Simulation summary

r²SCAN+D3(BJ) predicts that C10H15N3O8 [P1, #1] (P = 2 GPa) has a calculated E_g of 4.6 eV. r2SCAN meta-GGA gives Sc2GaO4 [Immm, #71] a calculated E_g of 0.7 eV. HSE06 hybrid DFT predicts that LiMo6Cl13 [P-1] has a calculated E_g of 3.6 eV. r2SCAN meta-GGA predicts that W4AlC3 [P63/mmc] has a calculated E_g of 0.0 eV. HSE06 hybrid DFT predicts that Ba2MgB2S6 [R-3m, #166] has a calculated E_g of 1.6 eV. optB88-vdW gives Ba5YC6 [C2/m, #12] (under uniaxial strain of +0.75% in the [010] direction) a calculated E_g of 0.0 eV. r²SCAN+rVV10 predicts that KPuGeS3 [P2_1/m, #11] has a calculated E_g of 0.6 eV. r2SCAN meta-GGA gives FeSc2S4 [Fd-3m, #227] a calculated E_g of 0.2 eV. HSE06 hybrid DFT gives Ag2HgSiSe4 [I-42m, #121] (applied [110]–[001] shear of +2.25%) a calculated E_g of 0.9 eV. r2SCAN meta-GGA gives Co2Ni4Cu [R-3m, #166] a calculated E_g of 0.0 eV. HSE06 hybrid DFT predicts that BaHf3N4 [P6_3/mmc, #194] has a calculated E_g of 0.0 eV. vdW-DF2 gives K2MgHfTe4 [I-42m, #121] a calculated E_g of 1.8 eV. r2SCAN meta-GGA predicts that Y3RuPd2 [P4/mmm, #123] has a calculated E_g of 0.0 eV. MN12-SX predicts that Sr2Ca2Sb2Se [I4/mmm, #139] has a calculated E_g of 1.4 eV. TPSSh predicts that Sb2SSe2 [C2/m] has a calculated E_g of 0.3 eV. As measured, Sb2SSe2 (alloy, Pnma) has a band gap of 1.25 eV (nanostructure, optical absorption). HSE06 hybrid DFT gives Sr2EuMoO6 [P2_1/c, #14] a calculated E_g of 0.4 eV. HSE06 hybrid DFT gives KMn2O4 [P-1, #2] a calculated E_g of 2.1 eV. mTASK predicts that MgBe3H4F4 [C2, #5] has a calculated E_g of 11.0 eV. DD-r²SCANH predicts that ZnO (biaxially strained by +2.4% in the (10-10) plane) has a calculated E_g of 3.1 eV. In experiments on unstrained ZnO (wurtzite, P63mc), the band gap is 3.2 eV. HSE06 hybrid DFT gives CoNiCu5 [C2/c, #15] a calculated E_g of 0.0 eV. HSE06 hybrid DFT gives RbAuI2Br [C2/m] a calculated E_g of 0.7 eV. GGA-PBEsol predicts that K2In2IBr5 [P1] has a calculated E_g of 0.9 eV. HSE06 hybrid DFT predicts that MgNiN [P4/mmm] has a calculated E_g of 0.0 eV. r2SCAN meta-GGA predicts that Sr2AuGa4Al3 [P-4m2] has a calculated E_g of 0.0 eV. HSE06 hybrid DFT predicts that Tl3Ga5Te8 [P422, #89] has a calculated E_g of 0.9 eV. DD-RSH-CAM with spin-orbit coupling gives Ga8O5(BO4)(BO3)3 [Cm] a calculated E_g of 7.1 eV. As measured, Ga8O5(BO4)(BO3)3 (C2/m) has a band gap of 4.46 eV (powder, sol-gel synthesis). r²SCAN+rVV10 gives CaCdSn3O8 [Cm, #8] a calculated E_g of 2.6 eV. r2SCAN meta-GGA gives a ScNb2Si2(100) slab [P4/mbm, #127] (d_slab = 6.9 Å) a calculated E_g of 0.0 eV. r²SCAN+rVV10 predicts that RbNiNpSe3 [P2_1/m, #11] has a calculated E_g of 0.0 eV. r2SCAN meta-GGA gives Cs3In2As3 [Cmme, #67] a calculated E_g of 0.9 eV. GGA-PBEsol gives ordered MgS0.25Se0.75 [Amm2, #38] (biaxially strained by +2.4% in the (001) plane) a calculated E_g of 2.4 eV. HSE06 hybrid DFT gives C6H8N10 [P2_1/c, #14] a calculated E_g of 3.9 eV.